Calculated properties

MACE-MPA-0 (machine-learned potential) run on Ga1 Lu3 O1 [Pm-3m] finished: enthalpy of formation = -1.4 eV per atom
hybrid DFT (HSE06) run on TeOF2 [P21] finished: theoretical band gap E_g = 5.7 eV
r²SCAN+rVV10 run on ZrSnSe4 [Cmc21], Bi substituting for Zr, 1 in 6 finished: theoretical largest gap near E_F = 0.570 eV, theoretical energy gap between occupied and unoccupied states = 0.000 eV
DFT (r2SCAN) run on Ba9 La2 O36 Ti12 [Cm] finished: V/N = 13 Å³ per atom
DFT (r2SCAN) run on Fe2 Ir1 Pt2 [Immm] finished: (ρλ)_max (worst transport axis) = 52.9 ×10⁻¹⁶ Ω m²
r²SCAN+DMFT at 600 K with a fixed double counting run on Ca2 Ir1 O6 Rh1 [C2/m], double counting: fixed, bands: r2scan, kelvin: 600 finished: proportion of states on the magnetic ions at the poorer edge of the DMFT band gap, defined as 0 if the gap is absent or set by a broad band = 0.00 %
hybrid DFT (HSE06) run on rock-salt SnTe finished: theoretical minimum direct band gap = 0.17 eV [experiment: band gap = 0.18 eV (rock salt)]
DFT (r2SCAN) run on Ag5 Ga4 Zn1 [C2/m] finished: Fermi-level density of states = 0.29 per eV per atom
DFT (r2SCAN) run on ordered ScCd0.5Zn0.5 [Fm-3m], spin-orbit: if heavy finished: phonon-limited resistivity at 300 K along the most conductive direction (r2SCAN, with any spin-orbit correction) = 19.99 uOhm cm, ρ_max/ρ_min over directions (r2SCAN, SOC-corrected where applicable) = 1.00, ρ_ph(77 K) from Ziman's formula (r2SCAN, with any SOC correction) = 3.41 uOhm cm, temperature coefficient of the phonon-limited resistivity at 300 K (r2SCAN, with any spin-orbit correction) = 0.358 % per K, Drude relaxation time at 300 K (r2SCAN, with any spin-orbit correction) = 12.2 fs, plasma frequency ω_p (r²SCAN, with any spin-orbit correction) = 4.47 eV
DFT (r2SCAN) run on NdCrO3 [Pnma] finished: G = 99 GPa, elastic modulus = 254 GPa
r²SCAN with HSE06 band edges run on beta-Bi2O3, Cl substitutional on O (ClO), 8e position (0.18, 0.21, 0.55), grown under conditions most conducive to this defect finished: ΔH_f (E_F = E_VBM + E_g/2) = 0.17 eV
r²SCAN+rVV10 run on Ni1 Se4 Te1 [C2/m] finished: exfoliation energy = 23.5 meV/Å², E_exf = 95 meV atom⁻¹, monolayer work function = 5.15 eV, vertical distance between the top and bottom atoms of a layer = 3.16 Å, center-to-center distance between adjacent layers in the bulk = 5.63 Å
DFT (r2SCAN) run on C3 Nb2 Zr2 [R3m] finished: mass density = 7.046 g cm⁻³, mean nearest-neighbor separation = 2.233 Å, unit cell dimension a = 3.242 Å, length of lattice vector c = 31.41 Å, average distance from the Zr site to its first coordination shell = 2.334 Å
DFT (r2SCAN) run on C5 Ti8 [R-3m] finished: dω/dP of the highest-frequency phonon = 4.4 cm-1/GPa, −∂ln ν/∂ln V for the topmost phonon mode = 1.13, lowest mode Grüneisen constant from 50 cm-1 upwards = 0.59, K = 179 GPa
DFT (r2SCAN) run on Dy2 Se3 [Pnma] finished: Dy–Se nearest-neighbor distance = 2.87 Å
hybrid DFT (HSE06) run on Cd3 S1 Se2 [Cc], vacancy on the S sublattice (VS) (remark: further charges may be stable) finished: (0/2+) CTL above the VBM = 1.17 eV, (0/2+) CTL below the CBM = 0.52 eV
DFT (r2SCAN) run on Ga2 Ge1 Ru3 [Cmmm] finished: stiffness coefficient c44 = 89.0 GPa, stiffness coefficient c55 = 90.8 GPa, stiffness coefficient c66 = 98.0 GPa
DFT (r2SCAN) run on Ga4 Rh5 Sn1 [P4/mmm] finished: electronic density of states N(E_F) with SO coupling = 0.30 per eV per atom
r²SCAN+U, by a search for non-collinear orders run on Cu3 Fe1 Ga4 O9 [P-6m2] finished: net magnetisation with non-collinear spins allowed = 0.00 μB per formula unit
r²SCAN with HSE06 band edges run on Mg1 S4 Sc2 [Fd-3m], S interstitial (S_{i}) finished: zero-phonon energy for electron capture at a centre of charge +1 = 2.13 eV, relaxation energy for electron capture in charge state +1 = 0.51 eV, avg. phonon energy (e⁻ capture at q = +1) = 34 meV, lower bound on the HR factor for electron capture at charge +1 = 15.3, classical barrier height E_b for radiationless electron capture at defect charge +1 = 1.27 eV, photoluminescence peak energy for radiative recombination of a conduction-band electron with the defect in charge state +1 = 1.61 eV
r²SCAN+rVV10 shifted to the HSE06 gap run on Br6 Li1 Np1 Pb1 [P-31c] finished: energy at which direct absorption first reaches 1 per micrometre = 3.45 eV, theoretical absorption onset energy minus bandgap = 0.10 eV, energy at which direct absorption first reaches 10 per micrometre = 4.18 eV, α_dir(589 nm) = 0.00 per μm, maximum theoretical PV efficiency for a 0.5-micrometer-thick absorber (direct absorption only) = 1.1 %
DFT (r2SCAN) run on pyrite-type PtN2, biaxially strained by +2.4% in the (001) plane finished: lowest optical phonon frequency at Γ (imaginary shown as negative) = 168.1 1/cm
HISS run on In4AlPAs4 [I-4m2], (100) surface, 6.3 Å film finished: surface electron affinity = 4.5 eV
r²SCAN+D4 run on In3GaAs2Sb2 [Pmm2] finished: enthalpy of formation = -0.3 eV per atom
DFT (r2SCAN) run on Ge1 Mg1 O6 Te1 [P-31c], T/K = 300 finished: upper cut-off frequency enclosing 50% of the integrated spectral thermal conductivity κ(ω) for 100 nm grains = 113 1/cm, upper cut-off frequency enclosing 90% of the integrated spectral thermal conductivity κ(ω) for 100 nm grains = 288 1/cm
r²SCAN+rVV10 run on Au2 Cl1 Cs6 H3 [C2/m] finished: electron effective mass m_e* along the b direction = 0.41 m₀, electron effective mass at 7° from the c axis = 0.58 m₀, m_n* at 7° to the bc-plane normal = 1.4 m₀
DFT (r2SCAN) run on B2 Fe3 U1 [P6/mmm] finished: electronic density of states N(E_F) with SO coupling = 0.64 per eV per atom
DFT (r2SCAN) run on Gd(SO4)Cl [P21/c] finished: enthalpy of formation = -2.4 eV per atom
r²SCAN + spin-orbit coupling run on Bi1 F1 S1 [Pnma], free holes finished: Seebeck coefficient α for a doping density of 1e+18/cm³ at 900 K = 808 μV K⁻¹, Seebeck coefficient α for a doping density of 1e+19/cm³ at 900 K = 610 μV K⁻¹, Seebeck coefficient α for a doping density of 1e+20/cm³ at 900 K = 412 μV K⁻¹, Seebeck coefficient α for a doping density of 1e+21/cm³ at 900 K = 216 μV K⁻¹
DFT (r2SCAN) run on Au3 Ca1 In3 [Pmmn] finished: Drude plasma energy ħΩ_p = 4.84 eV, RMS Fermi velocity = 8.16 ×10⁵ m/s, ρ_0λ product = 18.1 ×10⁻¹⁶ Ω m², lowest Drude plasma frequency = 4.35 eV, largest intraband plasma frequency = 5.55 eV, figure of merit ρλ along the optimal transport axis = 13.5 ×10⁻¹⁶ Ω m²
hybrid DFT (HSE06) run on MoxW1−xS2 (x = 0.744) [R3m], substitutionally disordered alloy finished: separation between the VBM and the conduction-band edge close to wave vector (0.18, 0.18, 0) = 1.52 eV
rev-vdW-DF2+U run on (010) Be1 S2 Zn1 surface [Pmn21], 14.5 Å thick film (remark: doubtful: it includes the strain energy of another functional's geometry) finished: surface energy = 0.7 J/m²